DFT results

| Compound | Space group | System | Theory | Remark | Result | experiment |
|---|---|---|---|---|---|---|
| MgMnInO4 (magnesium manganese indium oxide) | #91 | - | HSE | - | theoretical E_gap 2.88 eV | - |
| aragonite-type praseodymium borate | - | - | r²SCAN | 4f levels left out | theoretical Eg^dir 5.20 eV | - |
| La-Au-Zn compound LaAu4Zn9 | #140 | - | r²SCAN | - | density of states at the Fermi energy 0.35 per eV per atom | - |
| Cs2NaAmI6 (cesium sodium americium iodide) | #225 | - | r²SCAN+rVV10 | - | Am spin moment magnitude (with SOC) 5.80 μ_B; net spin magnetisation including spin-orbit coupling 5.86 μB per formula unit | - |
| t-selenium | - | substitutional F impurity (F_Se) | r²SCAN+rVV10 with HSE06 band edges | - | zero-phonon line (ZPL) for hole capture at q = -1 0.79 eV; relaxation energy for hole capture in charge state -1 0.22 eV; average phonon energy ⟨ħω⟩ for hole trapping at a defect of charge -1 15 meV; S (Huang–Rhys, lower bound) for h⁺ capture at q = -1 15.1; classical nonradiative hole-trapping barrier (defect charge -1 before capture) 0.36 eV; luminescence peak if a centre of charge -1 captures a hole radiatively 0.56 eV | - |
| SnGeTe2 | #6 | holes in the valence band | r²SCAN + SOC | The undoped crystal's own electrons and holes change the coefficient by 10 μV/K or more up to 10¹⁸ per cm³ at 300 K, up to 10¹⁹ at 600 K and up to 10¹⁹ at 900 K, and the second set's often at heavier doping and lower temperature too. Those values hang on the gap, and on giving electrons and holes the same relaxation time. r2SCAN usually makes a gap too narrow. HSE06 gives these bands a gap of 0.16 eV | Seebeck coefficient S at T = 900 K and doping concentration 1e+19 cm⁻³ 169 μV K⁻¹; Seebeck coefficient S at T = 900 K and doping concentration 1e+20 cm⁻³ 223 μV K⁻¹; Seebeck coefficient S at T = 900 K and doping concentration 1e+21 cm⁻³ 89 μV K⁻¹ | - |
| NaPb2Mn2V3O12 | #142 | - | r²SCAN+U | - | theoretical E_gap 2.43 eV | - |
| La5V2O12 (lanthanum vanadium oxide) | #5 | (10-1) surface | r²SCAN+U | - | adsorption energy of atomic hydrogen on a surface anion -0.65 eV | - |
| HfZrO4 | Pc | vacancy of Zr next to interstitial H, an ordered alloy | HSE | v_Zr–H_i(-5) may not be converged | metastable transition level ε(4-/5-) measured from the VBM 4.29 eV; metastable transition level ε(4-/5-) measured down from the CBM 1.30 eV | - |
| LaAuZnGa2 | I-4m2 | on the lattice of LaCuZnGa2 | r²SCAN | - | electron-phonon resistivity at 300 K 14.2 micro-ohm cm | - |
| In3GaP4 | P3m1 | - | HSE | - | theoretical E_gap 1.31 eV | In0.75Ga0.25P (P63mc): band gap 1.6 eV (nanostructure, 10 K, photoluminescence assigned to band-to-band emission) |
| Na2CaMnAl2(PO4)2(OH)2F4 | #2 | - | r²SCAN+U | - | energy above the ground-state hull 0.0 meV per atom; calculated density 3.28 g/cm³ | - |
| La-Y-Pt compound LaY3Pt2 | #26 | - | r²SCAN | - | lightness (L*) 78; CIELAB a* -1; CIELAB b* 13; CIE 1976 a,b chroma 13 | - |
| PbSnBr4 (lead tin bromide) | #12 | - | r²SCAN+rVV10 | - | atomic volume 34.4 Å3/atom | - |
| LuNi5Sn | Pnma | - | r²SCAN | - | magnetization M 0.16 μB/atom | - |
| Y7Ir3 | P63mc | - | r²SCAN | - | ε1 at 633 nm -2.4; ε″(633 nm) 17 | - |
| Ta-Ru-In compound Ta2Ru3In | #123 | - | r²SCAN | - | formation enthalpy -0.40 eV per atom | - |
| Na2HOCl | #11 | - | HSE | - | theoretical minimum direct energy gap 5.656 eV | - |
| PdP2O6 | Pmna | electrons | HSE06 + SOC | The electrons are so heavy that they may hop rather than move in bands, which the calculation assumes | Seebeck coefficient S at T = 900 K and doping concentration 1e+18 cm⁻³ -805 μV K⁻¹; Seebeck coefficient S at T = 900 K and doping concentration 1e+19 cm⁻³ -607 μV K⁻¹; Seebeck coefficient S at T = 900 K and doping concentration 1e+20 cm⁻³ -408 μV K⁻¹; Seebeck coefficient S at T = 900 K and doping concentration 1e+21 cm⁻³ -207 μV K⁻¹ | - |
| CsIn2PuCl6 (cesium indium plutonium chloride) | #5 | - | r²SCAN+U | - | energy above the ground-state hull 40 meV per atom; calculated density 3.57 g/cm³ | - |
| Y-Pt-Al-Ga compound Y6Pt3AlGa2 | #5 | - | GGA-PBEsol | - | polycrystalline longitudinal sound velocity 3.965 km s⁻¹; shear sound speed (polycrystalline) 1.912 km s⁻¹; Debye temperature derived from elastic moduli 227.5 K | - |
| Rb2LiDyCl6 (rubidium lithium dysprosium chloride) | #14 | - | r²SCAN+rVV10 | - | out-of-plane hole effective mass (⊥ ab) 2.0 m0; hole effective mass along a 2.9 m0; hole effective mass along b 3.0 m0 | - |
| Ti6Ga2As (titanium gallium arsenide) | #189 | - | GGA-PBEsol | - | lowest zone-centre optic mode frequency (negative when imaginary) 122.4 cm⁻¹; phonon-induced electrical resistivity parallel to the basal plane at 300 K 139.5 micro-ohm cm; phonon-limited electrical resistivity ρc at 300 K 21.72 micro-ohm cm; electron-phonon coupling constant λ 0.390; average distance an electron travels between collisions at 300 K 3.297 nm | - |
| Sc2Co3Si4 (scandium cobalt silicide) | #64 | - | r²SCAN | - | atomic volume 13.2 Å3/atom | - |
| Ni-Cu compound NiCu3 | #47 | - | r²SCAN | - | lightness (L*) 84; CIELAB a* -1; CIELAB b* 4; CIE 1976 a,b chroma 4 | - |
| La-Ni-Pd-Ga compound La2Ni3PdGa2 | #156 | - | r²SCAN | - | electric field gradient (EFG) Vzz at palladium nuclei 10.3 ×10²¹ V/m²; asymmetry parameter of the electric field gradient at Pd 0.00; modulus of the palladium nuclear quadrupole coupling e²Qq/h 164 MHz; Pd NQR frequency ν_NQR (highest line) 49.2 MHz | - |
| Zr-Pd-Zn compound ZrPd6Zn | #123 | - | r²SCAN | - | bulk elastic modulus 175 GPa | - |
| CaIn2SbAs | #164 | - | HSE06 with spin-orbit coupling | - | HSE06+SOC band gap 0.21 eV; E_inv (HSE06, negative for inverted bands) 0.26 eV | - |
| Fe-Rh-Ir compound Fe5Rh4Ir | #123 | - | r²SCAN | - | magnetization M 2.21 μB/atom | - |
| Mn-Co compound MnCo7 | #225 | -1% (001) biaxial strain | LAK | - | electronic density of states near the Fermi level (within about 0.2 eV) 0.538 states/eV per atom; spin polarization around the Fermi energy -56.04 %; maximum spin magnetic moment on a single atom 3.257 μ_B | - |
| Mg-Rh-Ga compound Mg2Rh3Ga | #65 | - | r²SCAN | - | interband imaginary permittivity ε″ at 0.5 eV 36; interband imaginary permittivity ε″ at 0.75 eV 27; interband imaginary permittivity ε″ at 1 eV 19; interband imaginary permittivity ε″ at 1.25 eV 13; interband imaginary permittivity ε″ at 1.5 eV 12; interband imaginary permittivity ε″ at 2 eV 14 | - |
| U-Ni-Al compound U3Ni5Al19 | #63 | - | r²SCAN | - | calculated density 5.80 g/cm³ | - |